Al3Ir in P6_3/mmc, #194 / r²SCAN / unscreened plasma energy of free electrons: 3.43 eV / least unscreened plasma energy over polarisations: 3.34 eV / lowest plasmon: 19.53 eV / sunlight absorbed by an opaque piece: 62 % / daylight through a 10 nm film: 37 % / width of hyperbolic range: 0.00 eV
Sc2Au4Al3 in Cmce / r²SCAN / nearest neighbours (Au–Al): 2.52 Å / nearest neighbours (Sc–Au): 2.97 Å
Mg2Si(110) [Fm-3m] on Rb2PtS2(011) [Immm] / r²SCAN+rVV10 / work of separation: 0.450 J/m² / shortest distance across: 2.76 Å / interface dipole: 2.78 eV
PtCu6Au in P4/mmm / r²SCAN / volume: 13 Å³/atom
Al3InB2As6 in P1, #1 / r²SCAN / lattice constant a: 3.861 Å / lattice constant b: 6.686 Å / lattice constant c: 10.38 Å
MgCuPS4 in I-4, #82 / r²SCAN / density: 2.76 g/cm³ / energy above competing phases: 24 meV/atom / cohesive energy: 3.68 eV/atom
C4H7K3O12P2 in P-1, #2 / r²SCAN+rVV10 / elastic constant (C45): -2.8 GPa / elastic constant (C46): -1.6 GPa / elastic constant (C56): -0.7 GPa
MoW5N6 in P3m1, #156, +2% (0001) biaxial strain / HSE / theoretical band gap: 0.0 eV
C8H16N2O6Zn in P2_1/c, #14 / r²SCAN+rVV10 / mean Bader charge (N): -1.08 e / mean Bader charge (H): 0.20 e / mean Bader charge (Zn): 1.37 e / mean Bader charge (C): 0.66 e / mean Bader charge (O): -1.27 e
MgPt4Au in Cmmm, (131) surface / RPBE / adsorption energy of C by RPBE: 2.16 eV
elemental rubidium in I4/mmm, #139 / MACE-MPA-0 (machine-learned potential) (remark: doubtful) / volume: 88 Å³/atom [experiment: Rb (Im-3m): volume 88.70 Å³/atom (90 K, diffraction)]
L-Mg2NF / r²SCAN / electron mass (in the ab plane): 0.32 m_e / electron mass (along c): 0.31 m_e